First-principles data

* trigonal Ag2 Ca1 S2 in No. 164: GGA-PBEsol lowest optical phonon at the zone centre (negative if imaginary) 78.59 cm⁻¹, mean linear thermal expansion coefficient at 300 K 18.91 10⁻⁶/K, thermal expansion coefficient across the c axis at 300 K 16.61 10⁻⁶/K, thermal expansion coefficient along the c axis at 300 K 23.52 10⁻⁶/K, mean Grüneisen parameter at 300 K 2.028, heat capacity at constant pressure at 300 K 122.25 J/(mol K)
* pyrite-type SiO2 in Pa-3: PET-OMAD-S (machine-learned potential) lowest optical phonon at the zone centre (negative if imaginary) 324.4 cm⁻¹, mean linear thermal expansion coefficient at 300 K 5.060 10⁻⁶/K, mean Grüneisen parameter at 300 K 1.534, heat capacity at constant pressure at 300 K 43.89 J/(mol K), entropy at 298.15 K 25.845 J/(mol K); vs expt.: SiO2 (amorphous, fused silica): linear thermal expansion coefficient 0.55 10⁻⁶/K (mean); SiO2 (quartz, P3121): Grüneisen parameter 0.675 (298 K); SiO2 (α): heat capacity 44.43 J/(mol K) (298 K), standard entropy 41.8 J/(mol K) (298.15 K)
* cubic In1 Mg1 Y2 in No. 225: r²SCAN lowest optical phonon at the zone centre (negative if imaginary) 127.1 cm⁻¹, mean linear thermal expansion coefficient at 300 K 12.19 10⁻⁶/K, mean Grüneisen parameter at 300 K 1.331, heat capacity at constant pressure at 300 K 99.04 J/(mol K), entropy at 298.15 K 157.20 J/(mol K)
* trigonal Al2 In1 N6 Sc3 in No. 164: GGA-PBEsol lowest optical phonon at the zone centre (negative if imaginary) 92.14 cm⁻¹, mean electronic relative permittivity 8.363, mean linear thermal expansion coefficient at 300 K 8.792 10⁻⁶/K, mean Grüneisen parameter at 300 K 1.934, heat capacity at constant pressure at 300 K 229.9 J/(mol K), entropy at 298.15 K 204.0 J/(mol K)
* zircon-type HfSiO4: r²SCAN lowest optical phonon at the zone centre (negative if imaginary) 147.1 cm⁻¹, mean linear thermal expansion coefficient at 300 K 2.879 10⁻⁶/K, mean Grüneisen parameter at 300 K 0.812, heat capacity at constant pressure at 300 K 99.42 J/(mol K), entropy at 298.15 K 88.38 J/(mol K); vs expt.: linear thermal expansion coefficient 3.6 10⁻⁶/K (298 to 1573 K, XRD)
* Ag2S in P212121: GGA-PBEsol lowest optical phonon at the zone centre (negative if imaginary) 36.74 cm⁻¹, mean linear thermal expansion coefficient at 300 K 23.20 10⁻⁶/K, mean Grüneisen parameter at 300 K 2.821, heat capacity at constant pressure at 300 K 76.29 J/(mol K), entropy at 298.15 K 128.70 J/(mol K); vs expt.: Ag2S (P21/c): heat capacity 76.233 J/(mol K) (298.15 K); Ag2S (acanthite, P21/c): linear thermal expansion coefficient 16.8 10⁻⁶/K (298 K, bulk); Ag2S (rhombic, P21/c): standard entropy 34.8 cal/(mol K) (298 K)
* tetragonal ordered Mg0.2Cd0.8Te in No. 119: r²SCAN lowest optical phonon at the zone centre (negative if imaginary) 31.29 cm⁻¹, mean linear thermal expansion coefficient at 300 K 4.062 10⁻⁶/K, mean Grüneisen parameter at 300 K 0.423, heat capacity at constant pressure at 300 K 48.44 J/(mol K), entropy at 298.15 K 92.68 J/(mol K)
* rhombohedral ordered Sr2Ge0.5Sn0.5 in No. 166: GGA-PBEsol lowest optical phonon at the zone centre (negative if imaginary) 59.98 cm⁻¹, mean linear thermal expansion coefficient at 300 K 15.63 10⁻⁶/K, mean Grüneisen parameter at 300 K 1.251, heat capacity at constant pressure at 300 K 74.73 J/(mol K), entropy at 298.15 K 138.57 J/(mol K)
* orthorhombic Cd1 O4 S1 in No. 63: GGA-PBEsol lowest optical phonon at the zone centre (negative if imaginary) 43.24 cm⁻¹, mean linear thermal expansion coefficient at 300 K 6.840 10⁻⁶/K, mean Grüneisen parameter at 300 K 0.540, heat capacity at constant pressure at 300 K 102.54 J/(mol K), entropy at 298.15 K 125.22 J/(mol K); vs expt.: Cd1 O4 S1 (orthorhombic, Pmn21): heat capacity 99.6 J/(mol K), standard entropy 123 J/(mol K) (298 K)
* alpha-ZrSi: GGA-PBEsol lowest optical phonon at the zone centre (negative if imaginary) 150.3 cm⁻¹, mean linear thermal expansion coefficient at 300 K 7.075 10⁻⁶/K, mean Grüneisen parameter at 300 K 1.527, heat capacity at constant pressure at 300 K 44.42 J/(mol K), entropy at 298.15 K 47.08 J/(mol K); vs expt.: ZrSi (phase not stated): linear thermal expansion coefficient 8.3 10⁻⁶/K
* CuAlSTe in I212121: r²SCAN lowest optical phonon at the zone centre (negative if imaginary) 56.76 cm⁻¹, mean linear thermal expansion coefficient at 300 K 9.478 10⁻⁶/K, mean Grüneisen parameter at 300 K 1.147, heat capacity at constant pressure at 300 K 91.72 J/(mol K), entropy at 298.15 K 131.00 J/(mol K)
* orthorhombic ordered InP0.6As0.4 in No. 44: r²SCAN lowest optical phonon at the zone centre (negative if imaginary) 49.46 cm⁻¹, mean linear thermal expansion coefficient at 300 K 4.552 10⁻⁶/K, mean Grüneisen parameter at 300 K 0.611, heat capacity at constant pressure at 300 K 46.22 J/(mol K), entropy at 298.15 K 69.26 J/(mol K)
* tetragonal Cu2 Mg1 S4 Si1 in No. 121: PET-OMAD-S (machine-learned potential) lowest optical phonon at the zone centre (negative if imaginary) 85.85 cm⁻¹, mean linear thermal expansion coefficient at 300 K 5.526 10⁻⁶/K, mean Grüneisen parameter at 300 K 0.674, heat capacity at constant pressure at 300 K 174.56 J/(mol K), entropy at 298.15 K 221.28 J/(mol K)
* rhombohedral Bi1 I1 Pb2 in No. 166: r²SCAN lowest optical phonon at the zone centre (negative if imaginary) 36.08 cm⁻¹, mean linear thermal expansion coefficient at 300 K 23.60 10⁻⁶/K, mean Grüneisen parameter at 300 K 2.021, heat capacity at constant pressure at 300 K 103.28 J/(mol K), entropy at 298.15 K 238.72 J/(mol K)
* tetragonal Cu2CdGeSe4: GGA-PBEsol lowest optical phonon at the zone centre (negative if imaginary) 42.53 cm⁻¹, mean linear thermal expansion coefficient at 300 K 7.030 10⁻⁶/K, mean Grüneisen parameter at 300 K 0.798, heat capacity at constant pressure at 300 K 191.04 J/(mol K), entropy at 298.15 K 309.60 J/(mol K)
* Mg4SiGe in R-3m: PET-OMAD-S (machine-learned potential) lowest optical phonon at the zone centre (negative if imaginary) 97.63 cm⁻¹, mean linear thermal expansion coefficient at 300 K 15.43 10⁻⁶/K, thermal expansion coefficient across the c axis at 300 K 15.46 10⁻⁶/K, thermal expansion coefficient along the c axis at 300 K 15.38 10⁻⁶/K, mean Grüneisen parameter at 300 K 1.310, heat capacity at constant pressure at 300 K 139.80 J/(mol K)